Task: estimate the PBEsol result for RbInS2 (R-3m).
Answer: mean atomic volume 24.8 A^3/atom
As measured, RbInS2 (C2/c) has a volume of 29.33 Å³/atom (diffraction).

Q: What does r²SCAN+rVV10, for the best-conducting or the mean polarisation give for In7Se2S7 (C2/m)?
A: The Epl of the lowest plasmon mode (best-conducting or average polarization) is 1.65 eV.

Task: estimate the r2SCAN result for Ba3CaNb2O9 (P-3m1).
Answer: calculated electronic band gap 3.32 eV

Task: estimate the r²SCAN+rVV10 with HSE06 band edges result for F on Te's site in HgCdTeSe (R3m) (in the growth that favours it most) (remark: further charges may be stable).
Answer: formation energy for EF in the middle of the band gap 1.18 eV